Calculated properties

Ga7NAs6 in I-4m2, No. 119
functional: DFT-HSE06
remark: doubtful: it includes the strain energy of another functional's geometry
formation energy per atom: -0.33 eV/atom

quartz-type GeO2
functional: DFT-r2SCAN
formation energy per atom: -1.76 eV/atom
lab value: formation enthalpy = -550 kJ/mol (298 K, thermochemical tables)

C12H28N6NiS2 in P-1
functional: r²SCAN+rVV10
formation energy per atom: -0.15 eV/atom

C20H16N2 in P2_1, No. 4
functional: r²SCAN+rVV10
formation energy per atom: 0.03 eV/atom